{"formula": "monoclinic MgZnP", "sg": "No. 12", "xc": "r2SCAN0", "average volume per atom [Å³ per atom]": 18.4}
{"formula": "monoclinic Zr₃Pd₄Sb₄", "sg": "No. 6", "xc": "r2SCAN meta-GGA", "remark": "metallic, and in good metals electrons carry most of the heat", "Pugh ratio (K/G)": 2.69, "speed of sound (longitudinal) [km s⁻¹]": 4.46, "vt [km s⁻¹]": 2.22, "mean sound speed [km s⁻¹]": 2.50, "Debye temperature TD [K]": 269, "minimum lattice thermal conductivity κ_min [W/m·K]": 0.65}
{"formula": "cubic LiHfRhSi", "sg": "No. 216", "xc": "SCAN", "remark": "doubtful", "mh* (harmonic average over directions) [m0]": 0.851}
{"formula": "trigonal K₃Cu₂CrCl₉", "sg": "No. 164", "xc": "r2SCAN+U", "net spin moment [μ_B/atom]": 0.27}
{"formula": "orthorhombic Cu₃MnO₆", "sg": "No. 65", "xc": "r2SCAN+U", "on-site magnetic moment m_Mn [μB]": 3.42}
{"formula": "triclinic CaSc₂VO₆", "sg": "No. 1", "xc": "r2SCAN+U", "stiffness coefficient c45 [GPa]": -1.9, "stiffness coefficient c46 [GPa]": 14.8, "stiffness coefficient c56 [GPa]": 7.6}
{"formula": "monoclinic Ag₂CdSiSe₃Te", "sg": "No. 8", "xc": "DFT (PBEsol)", "heat of formation [eV per atom]": -0.26}
{"formula": "monoclinic Tl₂UPu₂S₆", "sg": "No. 12", "xc": "r2SCAN+rVV10", "heat of formation [eV per atom]": -1.56}
{"formula": "orthorhombic CaCuScSe₃", "sg": "No. 63", "xc": "r2SCAN meta-GGA", "EFG Vzz (Ca) [×10²¹ V/m²]": -1.18, "EFG asymmetry (Ca)": 0.87, "abs(CQ) for Ca [MHz]": 1.17, "position of the highest-frequency peak in the calcium NQR spectrum [MHz]": 0.230, "EFG Vzz (Cu) [×10²¹ V/m²]": 0.98, "EFG asymmetry (Cu)": 0.13}
{"formula": "trigonal La₂Au₄SnBi", "sg": "No. 164", "case": "(101̄1) surface plane, terminated by Au over Sn and Au", "xc": "r2SCAN meta-GGA", "work function φ [eV]": 4.39}
{"formula": "orthorhombic ErAgSe₂", "sg": "No. 19", "experiment": "volume 24.79 Å³/atom (diffraction)", "xc": "r2SCAN meta-GGA", "average volume per atom [Å³ per atom]": 24.3}
{"formula": "TiN(001) on Si-ended CoSi(111) (FeSi structure)", "xc": "r2SCAN+rVV10", "interfacial work of separation [J/m²]": 2.33, "work of adhesion (limited to the metal's work of cohesion) [J/m²]": 2.33, "contact angle [deg]": 72, "interfacial distance [angstrom]": 1.61}
{"formula": "trigonal Hf₂PtSe₆", "sg": "No. 164", "xc": "r2SCAN+D3(BJ)", "heat of formation [eV per atom]": -1.18}
{"formula": "AgAlSe₂ (103) deposited on K₃As (101̄0)", "xc": "r2SCAN+rVV10", "interfacial work of separation [J/m²]": 0.964, "shortest nearest-neighbour distance across the interface [angstrom]": 2.53, "interface dipole potential [eV]": 3.14}
{"formula": "monoclinic Mg₈TiSi₃S₁₆", "sg": "No. 6", "xc": "HSE06 hybrid DFT", "calculated band gap Eg [eV]": 3.19}
{"formula": "monoclinic K₂NaUBr₆", "sg": "No. 14", "xc": "r2SCAN+U", "ΔE to next VB (same spin) [eV]": 0.00, "energy distance to the opposite-spin VBM [eV]": 2.54}
{"formula": "rhombohedral KZn₄P₃", "sg": "No. 166", "case": "interstitial H, at the defect's most favorable μ limit", "xc": "r2SCAN with HSE06 band edges", "defect formation energy at mid-gap [eV]": 1.45}
{"formula": "tetragonal CuHg₂InSe₄", "sg": "No. 82", "xc": "HSE06 hybrid DFT", "heat of formation [eV per atom]": -0.45}
{"formula": "hexagonal ErMgAg", "sg": "No. 189", "xc": "r2SCAN meta-GGA", "Fermi-level density of states [per eV per atom]": 0.76}
{"formula": "TaCo4Al3", "sg": "I4/mmm", "xc": "r2SCAN meta-GGA", "interband ε2 at 3 eV": 18, "interband ε2 at 5 eV": 9.0}
{"formula": "orthorhombic Ga₄SnO₇", "sg": "No. 31", "case": "Cl incorporated on the O sublattice, 4b position, fractional coordinates 0.14, 0.18, 0.65, optimal growth conditions for forming the defect", "xc": "r2SCAN with HSE06 band edges", "formation energy in the +1 charge state with the Fermi level at the valence band maximum [eV]": -1.83, "formation energy in the -1 charge state with the Fermi level at the valence band maximum [eV]": 4.11}
{"formula": "triclinic ordered Hf₀.₇₅Zr₀.₂₅O₂", "sg": "No. 1", "xc": "HSE06 hybrid DFT", "calculated band gap Eg [eV]": 5.78}
{"formula": "rhombohedral Ba₇Zr(BO₃)₆", "sg": "No. 148", "case": "B-site vacancy", "xc": "r2SCAN with HSE06 band edges", "charge-state transition level (+/2+) referenced to the VBM [eV]": 0.60, "charge-state transition level (+/2+) under the CBM [eV]": 5.14, "charge-state transition level (0/+) referenced to the VBM [eV]": 1.38, "charge-state transition level (0/+) under the CBM [eV]": 4.37, "charge-state transition level (-/0) referenced to the VBM [eV]": 2.10, "charge-state transition level (-/0) under the CBM [eV]": 3.64}
{"formula": "glassy Si₁₉.₅Al₁₂.₅Li₇O₆₁.₁", "xc": "r2SCAN+rVV10", "remark": "a learned potential made the glass", "material density [g/cm3]": 2.426, "Young's modulus of elasticity [GPa]": 75.280, "average number of nearest neighbors per cation": 4.021, "mean bond length ⟨d⟩ [angstrom]": 1.740, "energy of formation [eV per atom]": -2.983}
{"formula": "rhombohedral ordered CdS₀.₈Se₀.₂", "sg": "No. 160", "xc": "HSE06 hybrid DFT", "lowest ω_opt(Γ) (< 0 if imaginary) [cm-1]": 28.35}
{"formula": "orthorhombic ordered BaTe₀.₂Se₀.₈", "sg": "No. 71", "xc": "r2SCAN with spin–orbit coupling", "valence-band spin splitting [meV]": 0.00, "spin-splitting parameter α of the valence band [eV Å]": 0.00, "spin-splitting energy ΔE (CB) [meV]": 0.00, "conduction band spin splitting parameter αc [eV Å]": 0.00}
{"formula": "AgCuCr2O4", "sg": "P-6m2", "xc": "r2SCAN+U", "mean local plus induced spin moment per Cr atom [μB]": 3}
{"formula": "Ag15CuGa8B8O32", "sg": "C2", "xc": "r2SCANh", "average volume per atom [Å³ per atom]": 11.1}
{"formula": "orthorhombic Ni₅Tl", "sg": "No. 65", "xc": "BLYP", "net spin moment [μ_B/atom]": 0.31}
{"formula": "Sr4AgSn8", "sg": "Pmm2", "xc": "r2SCAN meta-GGA", "plasma energy ħω_p [eV]": 4.71, "vF,rms [×10⁵ m/s]": 7.38, "λ × ρ0 [×10⁻¹⁶ Ω m²]": 17.9, "ħω_p,min [eV]": 1.84, "maximum plasma energy ħω_p [eV]": 5.83, "figure of merit ρλ along the optimal transport axis [×10⁻¹⁶ Ω m²]": 12.3}
{"formula": "monoclinic ScSbS₃", "sg": "No. 11", "case": "atomically thin sheet, 2 monolayers", "xc": "rev-vdW-DF2", "energy of cleavage [J/m²]": 0.28}
{"formula": "orthorhombic Y₃NS₃", "sg": "No. 62", "xc": "r2SCAN meta-GGA", "mean on-site interatomic force constant (IFC) for Y [N/m]": 158, "mean on-site interatomic force constant (IFC) for N [N/m]": 193, "mean on-site interatomic force constant (IFC) for S [N/m]": 106}